Simulation summary

TiAlB4 in P6/mmm, hexagonal, +3% biaxial strain in the (11-20) plane, other dimensions held / MS2 / average DOS within approximately ±0.4 eV of the Fermi level: 0.217 states/eV per atom
KCd4SbP2 in R-3m, rhombohedral / r2SCAN+rVV10 / V/N: 26.1 A^3/atom
beta-FeP4 in C2/c / r²SCAN / shear modulus G: 126 GPa / Young's modulus of elasticity: 294 GPa / ν: 0.17 / D_calc: 4.12 g/cm³ / bulk modulus −V(∂P/∂V): 146 GPa / universal anisotropy index A^U: 0.34 [measured: FeP4 (monoclinic, P21/c): density = 4.133 g/cm³]
Y2RhPd3Ge4 in P-4m2, tetragonal / r²SCAN / computed band gap: 0.00 eV
HoCo2Si2 in I4/mmm / r²SCAN / temperature coefficient of resistance (TCR) at 300 K: 0.40 % per K / 77 K resistivity: 1.5 μΩ-cm / ρ_wire (8 nm, 300 K, best of three axes): 18 μΩ-cm / current-weighted MFP at 300 K: 13 nm / Drude scattering time τ at 300 K: 23 fs / κe (Wiedemann–Franz, 300 K): 58 W m-1 K-1
YZrFe8B2 in P6/mmm, hexagonal / r²SCAN / magnetic moment per atom: 1.36 μB/atom
CuZn(110) on Y2SiO5(−111) (X2 oxyorthosilicate structure) / r2SCAN+rVV10 (remark: this method failed a lab check: a work of adhesion's change between two substrates) / work of separation W_sep: 1.00 J/m² / work of adhesion Wad (at most 2γ_metal): 0.999 J/m² / wetting angle θ: 112 deg
Ir2Co5 in R-3m, rhombohedral, +2.25% biaxial strain in the (0001) plane, other dimensions held / EV93 / average DOS within approximately ±0.2 eV of the Fermi level: 1.231 states/eV per atom / spin polarization near EF: -48.63 % / largest atomic spin magnetic moment: 1.863 Bohr magnetons
ZrTiCu in P4/mmm, tetragonal / r²SCAN / elastic constant C11: 192 GPa / elastic constant C12: 70.1 GPa / elastic constant C13: 103 GPa / elastic constant C33: 161 GPa / elastic constant C44: 72.1 GPa / elastic constant C66: 44.5 GPa
CaFeNb2N4 in Cmcm, orthorhombic / r²SCAN / ΔHf: -1.06 eV/atom
SrAu4In2Al in R-3m, rhombohedral / r²SCAN / gold 5d occupation number per atom: 9.7 / DOS-weighted average of E − EF over occupied Au 5d states: -5.05 eV / indium 5s occupation number per atom: 1.4 / DOS-weighted average of E − EF over occupied In 5s states: -5.53 eV / indium 5p occupation number per atom: 2.4 / DOS-weighted average of E − EF over occupied In 5p states: -3.27 eV
SrPt2AlSn in P4/nmm / r²SCAN / real permittivity ε′ at 633 nm: -8.3 / imaginary permittivity ε″ at 633 nm: 8.7
TiCoAl in P63/mmc / r²SCAN / CIELAB lightness L*: 79 / colour parameter a*: 0.00 / b* coordinate in CIELAB colour space: -1 / CIELAB chroma C*: 1
CuAu3 in I4/mmm, tetragonal / r²SCAN / imaginary part of the interband dielectric function at 0.5 eV: 106 / imaginary part of the interband dielectric function at 0.75 eV: 29 / imaginary part of the interband dielectric function at 1 eV: 9.5 / imaginary part of the interband dielectric function at 1.25 eV: 4.3 / imaginary part of the interband dielectric function at 1.5 eV: 2.2 / imaginary part of the interband dielectric function at 2 eV: 5.9
Ba4Zn3Al in Pmm2, orthorhombic, (1 0 0) facet / r²SCAN (remark: on the Ba2ZnAl side of (100), N next to Ba, H to Al and Ba) / dissociative adsorption barrier of gas-phase NH3 (r2SCAN): 0.30 eV / DFT-r2SCAN reaction barrier for NH3 dissociation from the adsorbed molecular precursor: 0.92 eV / TS energy for NH3 bond scission calculated with the r2SCAN meta-GGA: 0.296 eV / r2SCAN dissociative adsorption energy of NH3 (adjacent fragments): -1.02 eV
Ba2LiAuAs2 in P-6m2, -1% biaxial strain in the (10-10) plane / PET-OMat-S (machine-learned potential) / lowest zone-center optical phonon frequency (negative if imaginary): 62.30 cm^-1
Mn4Al3 in C2/m, monoclinic / r²SCAN / rms atomic displacement of manganese per Cartesian direction at 0 K: 0.044 angstrom / rms atomic displacement of aluminum per Cartesian direction at 0 K: 0.052 angstrom
MnNiRuAl in F-43m, cubic / r²SCAN / mean Bader effective charge QB of Mn: 0.67 e / mean Bader effective charge QB of Ni: -0.76 e / mean Bader effective charge QB of Ru: -1.76 e / mean Bader effective charge QB of Al: 1.86 e
sodium telluride (Na2Te) in Fm-3m, cubic / HSE06 / ΔHf: -1.05 eV/atom [measured: formation enthalpy = -334.7 kJ/mol, or -1.156 eV/atom (cubic, 298 K)]
Sc4TiPt5 in P4/mmm, tetragonal / r²SCAN / unscreened free-carrier plasma energy ħω_p: 5.53 eV / minimum unscreened plasma energy over polarizations: 3.70 eV / lowest bulk plasmon energy: 12.09 eV / −ε′/ε″ (633 nm): 0.93 / solar energy absorption of an opaque layer: 35 % / visible transmittance T_vis at a film thickness of 10 nm: 55 %
SbH in Ama2 / HSE06+D3(BJ) / V/N: 18.4 A^3/atom
zirconium monosilicide (ZrSi) in Cmcm, orthorhombic / PBEsol / V/N: 20.0 A^3/atom [measured: volume = 17.49 Å³/atom (diffraction)]
SnCd5Se5Te in P3m1, on the lattice of SnGe5Se5Te / TPSS / computed band gap: 0.00 eV
CaPtAl2Si in I4mm, tetragonal / r²SCAN / mean Bader effective charge QB of Ca: 1.42 e / mean Bader effective charge QB of Pt: -3.15 e / mean Bader effective charge QB of Al: 1.81 e / mean Bader effective charge QB of Si: -1.89 e
KNa2Ag3P2 in R-3m, rhombohedral / r²SCAN / computed min. direct gap: 0.94 eV
RbTmO2 in R-3m / r²SCAN (remark: 4f levels left out) / formation energy relative to the convex hull: 0.0 meV atom⁻¹ / D_calc: 7.27 g/cm³
Hf2CoRhSb2 in Pm / r2SCAN shifted to the HSE06 gap / index of refraction for b-polarized light (589 nm): 5.08 / 589 nm refractive index along an indicatrix axis inclined at 11° to a: 5.13 / n (λ = 589 nm, E at 21° to c): 5.18
HgCd2Te2Se in Cmc2_1, orthorhombic / HSE06, with r2SCAN's spin-orbit correction / computed bandgap of the photodiode absorber: 0.82 eV
Mn3Co2 in C2/c, monoclinic, (0 0 1) facet, 5.8 Å film / optPBE-vdW (remark: doubtful) / magnetic moment per atom: 1.36 μB/atom
La2AlCrO6 in C2/m, monoclinic / r2SCAN+U / Vzz(La): -6.81 ×10²¹ V/m² / η of the EFG at La: 0.70 / magnitude of e²qQ/h at the La site: 33.9 MHz / highest-frequency La NQR line: 6.89 MHz / Vzz(Al): 0.09 ×10²¹ V/m² / η of the EFG at Al: 0.80
YbCd2Sb2 in P-3m1 / r2SCAN+rVV10 / 450 nm reflectance: 48 % / 550 nm reflectance: 44 % / 633 nm reflectance: 39 % / 650 nm reflectance: 38 %
Rb3P11 in Pbcn, orthorhombic / r2SCAN+rVV10 / mean Bader effective charge QB of Rb: 0.81 e / mean Bader effective charge QB of P: -0.22 e